Computed values

(111) HfB12 surface (Fm-3m), 6 B termination above 3 B | r²SCAN | electron work function 6.19 eV
Ba4Ru3O10 (I4/mmm) | r²SCAN | d ln M/d ln V 0.50 | bulk modulus −V(∂P/∂V) 144 GPa; vs experiment: Ba4Ru3O10 (Cmce): bulk modulus 113.3 GPa (X-ray diffraction to 5.4 GPa)
(110) BaPt4As6 surface (C2/c) | r²SCAN (remark: may be polar) | surface energy 1.11 J m-2
Sr2Bi2O7 (Imma) | r²SCAN | V/N 15.2 Å^3/atom
Na5ErMo4O16 (I41/a), at 300 K | r²SCAN | median heat-carrier MFP 19 nm | median speed of heat-carrying phonons 2.3 km/s | median lifetime of heat-carrying phonons 8.0 ps
Pb5ZrTi4O15 (Cmm2) | HSE06 | electronic dielectric constant 5.51 | refractive index 2.35 | optical birefringence 0.044 | sub-bandgap reflectance 0.162 | αel 48.0 Å³ per formula unit; vs experiment: PbZr0.2Ti0.8O3 (alloy, P4mm): refractive index 2.607 (film, at 633 nm, prism coupling)
LaOBr/MoO3 vdW heterojunction | r2SCAN+rVV10 | interlayer binding energy 7.49 meV/Å^2 | d_interlayer 3.08 Å
PbGe2Si5 (Fmm2) | mBJ | effective mass of electrons 0.27 m_0
Ba8Rh3Pt (R-3m) | r2SCAN+rVV10 | interband ε2 at 3 eV 7.5 | interband ε2 at 5 eV 2.8
SrCaGa2N2 (P4mm) | r²SCAN | formation enthalpy -0.76 eV atom⁻¹
amorphous Hf67Al22Ti11 oxide | r2SCAN+rVV10 (remark: a learned potential made the glass; this method failed its lab check; its conductivities tend to be low) | Allen–Feldman thermal conductivity κAF at T = 600 K 1.05 W/(m·K)
Co4AlS8 (F-43m) | r²SCAN | formation enthalpy -0.58 eV atom⁻¹
KCrW2O8 (P-3m1) | r2SCAN+U | formation enthalpy -2.27 eV atom⁻¹
SrSe (100) (Fm-3m)/Na3OCl (100) (Pm-3m) interface | r2SCAN+rVV10 | work of separation (WoS) 1.42 J m-2 | minimum interfacial distance 2.40 Å | interfacial dipole shift 0.396 eV
RuGa3 (P42/mnm), B on Ga's site, site 4c at 0 0.5 0, in the growth that favours it most | r2SCAN with HSE06 band edges | defect formation energy at mid-gap 1.49 eV
C16H10CdN6S2 (P-1) | r2SCAN+rVV10 | Cd 4d electron count per atom (filled states) 10 | normalized first moment of the occupied Cd 4d projected density of states about the VBM -6.73 eV | C 2p electron count per atom (filled states) 2.7 | normalized first moment of the occupied C 2p projected density of states about the VBM -4.84 eV | N 2p electron count per atom (filled states) 3.5 | normalized first moment of the occupied N 2p projected density of states about the VBM -3.73 eV
TlNbV2O8 (Pnma) | r²SCAN | formation energy relative to the convex hull 0.0 meV atom⁻¹ | cohesive energy of the solid 5.86 eV atom⁻¹ | calculated density 4.64 g/cm³ | E_form (SOC) -2.462 eV atom⁻¹
HfZr2B6 (P-31m), neutral vacant boron site, 27-atom cell | PBEsol | density of states N(E) averaged over approximately EF ± 0.4 eV 0.197 states/eV per atom
K2HgO2 (I4/mmm) | r²SCAN | B0 34 GPa
CaLaCuAsP (Cm) | HSEsol | calculated electronic band gap 0.56 eV
Hf2MoSiC4 (P3m1) | r²SCAN | reflectivity at 589 nm 28.77 % | n(589 nm) 3.039 | extinction coefficient κ (λ = 589 nm) 0.868 | n(193 nm) 2.074 | extinction coefficient κ (λ = 193 nm) 2.102
KTaF6 (R-3m) | HSE06 | effective mass of electrons 5.81 m_0
MnGaSi (I4/mmm) | r²SCAN | Si 3p electron count per atom (filled states) 2.7 | Si 3p-band center vs. EF (occupied states) -5.05 eV
CePrN2 (R-3m) | r²SCAN | ħω_p 2.48 eV | Fermi velocity vF (rms) 2.75 ×10⁵ m/s | electrical resistivity times electron MFP 25.8 ×10⁻¹⁶ Ω m² | ωp,min 1.94 eV | ħω_p (max) 2.71 eV | ρλ along the most favorable axis 21.9 ×10⁻¹⁶ Ω m²
Pr2(C2O4)(HPO3)2·4H2O (P-1) | r²SCAN (remark: The zero-point shift is larger than 1.5 eV, far beyond any that we have tested, so it's doubtful; By 300 K the gap moves by over half of itself, which is too much for a theory of second order) | large-polaron binding energy for holes 1044 meV | Fröhlich polaron binding energy Ep (electron) 821 meV
BiSc3In2N6 (P3m1) | HSE06 | formation enthalpy -0.73 eV atom⁻¹
ZrMoP (P-62m) | r²SCAN | orbital-resolved DOS at EF for Zr 4d (eV⁻¹ per Zr atom) 0.24 | orbital-resolved DOS at EF for Mo 4d (eV⁻¹ per Mo atom) 0.77 | orbital-resolved DOS at EF for P 3p (eV⁻¹ per P atom) 0.079
Rb2LiTcO4 (I-4) | r2SCAN+D3(BJ) | min. optical phonon freq. at Γ (imag. as negative) 85.27 1/cm
Ga4SiGeSe2 (I-4) | r²SCAN | V/N 23.4 Å^3/atom
rock-salt TaC (Fm-3m) | r²SCAN (remark: metallic, and in good metals electrons carry most of the heat) | electronic heat conductivity λe at 300 K by the Wiedemann–Franz–Lorenz law 38 W/(m·K) | Pugh's ductility index (B/G) 1.47 | longitudinal elastic wave velocity (vl) 6.71 km/s | sound velocity vT (shear mode) 4.01 km/s | mean sound velocity vm 4.44 km/s | Debye temperature 592 K | lower limit of lattice thermal conductivity 1.6 W/(m·K); vs experiment: Debye temperature 572 K (NaCl type, from elastic constants)
L21 Fe2TiGe | r²SCAN | average on-site IFC (Fe) 226 N/m | average on-site IFC (Ti) 233 N/m | average on-site IFC (Ge) 205 N/m
K3Ba2AmO6 (C2/m) | r²SCAN | formation enthalpy -2.37 eV atom⁻¹